{"compound": "CoReS4", "space_group": "Cmmm", "method": "PBEsol+DMFT", "electronic heat capacity coefficient γ [mJ/(mol K²)]": 15.240}
{"compound": "SrMg9Ga3", "space_group": "C2/m, #12", "method": "r2SCAN", "energy above hull [meV/atom]": 42, "cohesive energy [eV/atom]": 2.12, "states at Fermi level [per eV per atom]": 0.38, "unenhanced Sommerfeld coefficient [mJ/(mol K²)]": 11.6, "density [g/cm³]": 2.98}
{"compound": "Zr3AlC", "space_group": "Cmcm, #63", "method": "r2SCAN", "isochoric heat capacity (50 K) [J/(mol K)]": 20.0, "isochoric heat capacity (100 K) [J/(mol K)]": 57.5, "isochoric heat capacity (200 K) [J/(mol K)]": 93.5, "isochoric heat capacity (298 K) [J/(mol K)]": 108.0, "isochoric heat capacity (600 K) [J/(mol K)]": 120.0, "isochoric heat capacity (1000 K) [J/(mol K)]": 123.0}
{"compound": "SrAs3", "space_group": "C2/m, #12", "method": "r2SCAN+rVV10", "vibrational entropy (50 K) [J/(mol K)]": 20.0, "vibrational entropy (100 K) [J/(mol K)]": 57.6, "vibrational entropy (200 K) [J/(mol K)]": 114.0, "vibrational entropy (298 K) [J/(mol K)]": 151.2, "vibrational entropy (600 K) [J/(mol K)]": 219.2, "vibrational entropy (1000 K) [J/(mol K)]": 269.6}
{"compound": "Co13Ni16", "space_group": "I-43m, #217", "method": "r2SCAN, quasi-harmonic to first order, at constant pressure, with the electrons' part, if any", "heat capacity at constant pressure at 300 K by r2SCAN [J/(mol K)]": 696}
{"compound": "HfMn2B2", "space_group": "I4/mmm, #139", "method": "r2SCAN", "energy above hull [meV/atom]": 103, "cohesive energy [eV/atom]": 5.58, "states at Fermi level [per eV per atom]": 0.50, "unenhanced Sommerfeld coefficient [mJ/(mol K²)]": 5.90, "density [g/cm³]": 9.44, "formation energy with spin-orbit coupling [eV/atom]": -0.540}
{"compound": "Rh5CuAl6", "space_group": "Immm", "method": "r2SCAN", "energy above hull [meV/atom]": 35, "cohesive energy [eV/atom]": 5.38, "states at Fermi level [per eV per atom]": 0.30, "unenhanced Sommerfeld coefficient [mJ/(mol K²)]": 8.4, "density [g/cm³]": 7.75}
{"compound": "YbAg", "space_group": "Pm-3m, #221", "method": "r2SCAN", "vibrational entropy (50 K) [J/(mol K)]": 23.2, "vibrational entropy (100 K) [J/(mol K)]": 51.0, "vibrational entropy (200 K) [J/(mol K)]": 83.6, "vibrational entropy (298 K) [J/(mol K)]": 103.2, "vibrational entropy (600 K) [J/(mol K)]": 137.8, "vibrational entropy (1000 K) [J/(mol K)]": 163.2}
{"compound": "BaSrZn2O2Te2", "space_group": "P3m1, #156", "method": "r2SCAN", "isochoric heat capacity (50 K) [J/(mol K)]": 72.0, "isochoric heat capacity (100 K) [J/(mol K)]": 128.8, "isochoric heat capacity (200 K) [J/(mol K)]": 169.6, "isochoric heat capacity (298 K) [J/(mol K)]": 184.0, "isochoric heat capacity (600 K) [J/(mol K)]": 195.2, "isochoric heat capacity (1000 K) [J/(mol K)]": 197.6}
{"compound": "Hf2ZrRh", "space_group": "P4/mmm", "system": "-1.6% uniaxial strain along [110]", "method": "PBEsol+DMFT", "electronic heat capacity coefficient γ [mJ/(mol K²)]": 8.796}
{"compound": "Zr10CuSn7", "space_group": "P-31m, #162", "method": "r2SCAN", "energy above hull [meV/atom]": 0.0, "cohesive energy [eV/atom]": 5.28, "states at Fermi level [per eV per atom]": 0.56, "unenhanced Sommerfeld coefficient [mJ/(mol K²)]": 23.8, "density [g/cm³]": 7.68, "formation energy with spin-orbit coupling [eV/atom]": -0.640}
{"compound": "HfNb2IrO8", "space_group": "Cmmm, #65", "method": "PBEsol+DMFT", "electronic heat capacity coefficient γ [mJ/(mol K²)]": 5.09}
{"compound": "Y3CoNi2", "space_group": "P4/mmm, #123", "method": "r2SCAN", "energy above hull [meV/atom]": 43, "cohesive energy [eV/atom]": 4.64, "states at Fermi level [per eV per atom]": 0.49, "unenhanced Sommerfeld coefficient [mJ/(mol K²)]": 6.96, "density [g/cm³]": 6.37}
{"compound": "YbPb", "space_group": "P4/mmm, #123", "experimental value": "formation enthalpy -116.9 kJ/mol (298 K, Knudsen effusion mass spectrometry)", "method": "r2SCAN", "energy above hull [meV/atom]": 0.0, "cohesive energy [eV/atom]": 3.06, "states at Fermi level [per eV per atom]": 0.65, "unenhanced Sommerfeld coefficient [mJ/(mol K²)]": 3.06, "density [g/cm³]": 11.15, "formation energy with spin-orbit coupling [eV/atom]": -0.658}
{"compound": "La2Zn2SbAsO2", "space_group": "P4mm, #99", "method": "r2SCAN", "isochoric heat capacity (50 K) [J/(mol K)]": 64.0, "isochoric heat capacity (100 K) [J/(mol K)]": 123.2, "isochoric heat capacity (200 K) [J/(mol K)]": 168.8, "isochoric heat capacity (298 K) [J/(mol K)]": 183.2, "isochoric heat capacity (600 K) [J/(mol K)]": 195.2, "isochoric heat capacity (1000 K) [J/(mol K)]": 197.6}
{"compound": "CuBF4", "space_group": "P2_1/c, #14", "method": "r2SCAN", "vibrational entropy (50 K) [J/(mol K)]": 21.6, "vibrational entropy (100 K) [J/(mol K)]": 54.6, "vibrational entropy (200 K) [J/(mol K)]": 105.6, "vibrational entropy (298 K) [J/(mol K)]": 144.6, "vibrational entropy (600 K) [J/(mol K)]": 229.2, "vibrational entropy (1000 K) [J/(mol K)]": 300.0}
{"compound": "YHf3Al8", "space_group": "R3m, #160", "method": "r2SCAN", "energy above hull [meV/atom]": 30, "cohesive energy [eV/atom]": 4.83, "states at Fermi level [per eV per atom]": 0.36, "unenhanced Sommerfeld coefficient [mJ/(mol K²)]": 10.2, "density [g/cm³]": 6.52, "formation energy with spin-orbit coupling [eV/atom]": -0.499}
{"compound": "La2ScPd3Al4", "space_group": "P-4m2, #115", "method": "r2SCAN", "energy above hull [meV/atom]": 111, "cohesive energy [eV/atom]": 4.58, "states at Fermi level [per eV per atom]": 0.78, "unenhanced Sommerfeld coefficient [mJ/(mol K²)]": 18.4, "density [g/cm³]": 5.94}
{"compound": "La2YMgO", "space_group": "P4/mmm, #123", "method": "r2SCAN+rVV10", "energy above hull [meV/atom]": 38, "cohesive energy [eV/atom]": 4.81, "states at Fermi level [per eV per atom]": 0.85, "unenhanced Sommerfeld coefficient [mJ/(mol K²)]": 10.05, "density [g/cm³]": 5.35}
{"compound": "Pt2CuAl", "space_group": "P4/mmm", "method": "r2SCAN", "lowest optical phonon at the zone centre (negative if imaginary) [cm⁻¹]": 97.43, "mean linear thermal expansion coefficient at 300 K [10⁻⁶/K]": 9.934, "mean Grüneisen parameter at 300 K": 2.303, "heat capacity at constant pressure at 300 K [J/(mol K)]": 96.20, "entropy at 298.15 K [J/(mol K)]": 136.88}
{"compound": "PtPd2Mg", "space_group": "P4/mmm", "method": "PBEsol+DMFT", "electronic heat capacity coefficient γ [mJ/(mol K²)]": 7.352}
{"compound": "SrAu5Ga", "space_group": "I-4m2", "method": "r2SCAN", "energy above hull [meV/atom]": 27, "cohesive energy [eV/atom]": 3.55, "states at Fermi level [per eV per atom]": 0.31, "unenhanced Sommerfeld coefficient [mJ/(mol K²)]": 5.18, "density [g/cm³]": 13.68, "formation energy with spin-orbit coupling [eV/atom]": -0.440}
{"compound": "NbCuTe2", "space_group": "P2_1/m, #11", "method": "PBEsol+DMFT", "electronic heat capacity coefficient γ [mJ/(mol K²)]": 4.024}
{"compound": "AlRuAs", "space_group": "P4/nmm, #129", "method": "PBEsol+DMFT", "electronic heat capacity coefficient γ [mJ/(mol K²)]": 1.830}
{"compound": "Mg6Cu16Si7-type Hf6Ni16Ge7", "method": "r2SCAN", "isochoric heat capacity (50 K) [J/(mol K)]": 165, "isochoric heat capacity (100 K) [J/(mol K)]": 429, "isochoric heat capacity (200 K) [J/(mol K)]": 624, "isochoric heat capacity (298 K) [J/(mol K)]": 676, "isochoric heat capacity (600 K) [J/(mol K)]": 710, "isochoric heat capacity (1000 K) [J/(mol K)]": 719}
{"compound": "MgPd3P2", "space_group": "C2/m, #12", "method": "r2SCAN", "energy above hull [meV/atom]": 79, "cohesive energy [eV/atom]": 4.01, "states at Fermi level [per eV per atom]": 0.28, "unenhanced Sommerfeld coefficient [mJ/(mol K²)]": 3.90, "density [g/cm³]": 7.13}
{"compound": "MnNb2Se6", "space_group": "C2/m, #12", "method": "r2SCAN+rVV10", "energy above hull [meV/atom]": 61, "cohesive energy [eV/atom]": 4.53, "states at Fermi level [per eV per atom]": 0.05, "unenhanced Sommerfeld coefficient [mJ/(mol K²)]": 1.08, "density [g/cm³]": 5.92}
{"compound": "KAuF4", "space_group": "I4/mcm, #140", "method": "r2SCAN", "vibrational entropy (50 K) [J/(mol K)]": 29.4, "vibrational entropy (100 K) [J/(mol K)]": 72.0, "vibrational entropy (200 K) [J/(mol K)]": 139.2, "vibrational entropy (298 K) [J/(mol K)]": 187.2, "vibrational entropy (600 K) [J/(mol K)]": 283.2, "vibrational entropy (1000 K) [J/(mol K)]": 357.6}
{"compound": "Pd3NiZn2", "space_group": "P4/mmm, #123", "method": "PBEsol+DMFT", "electronic heat capacity coefficient γ [mJ/(mol K²)]": 26.484}
{"compound": "Sc3AgZn8", "space_group": "R3m, #160", "method": "r2SCAN", "energy above hull [meV/atom]": 25, "cohesive energy [eV/atom]": 2.55, "states at Fermi level [per eV per atom]": 0.47, "unenhanced Sommerfeld coefficient [mJ/(mol K²)]": 13.4, "density [g/cm³]": 6.57}
{"compound": "Ru2NbIn", "space_group": "Fm-3m, #225", "method": "r2SCAN+rVV10, harmonic", "ratio of the lowest phonon gap's upper edge to its lower (1 if there is no gap) by r2SCAN": 1, "zero-point energy by r2SCAN [meV per atom]": 33.3, "vibrational entropy at 298 K by r2SCAN [J/(mol K)]": 122.0}
{"compound": "Zr3Ni2Zn3", "space_group": "P-62m, #189", "method": "r2SCAN", "energy above hull [meV/atom]": 57, "cohesive energy [eV/atom]": 4.21, "states at Fermi level [per eV per atom]": 0.84, "unenhanced Sommerfeld coefficient [mJ/(mol K²)]": 15.84, "density [g/cm³]": 7.30}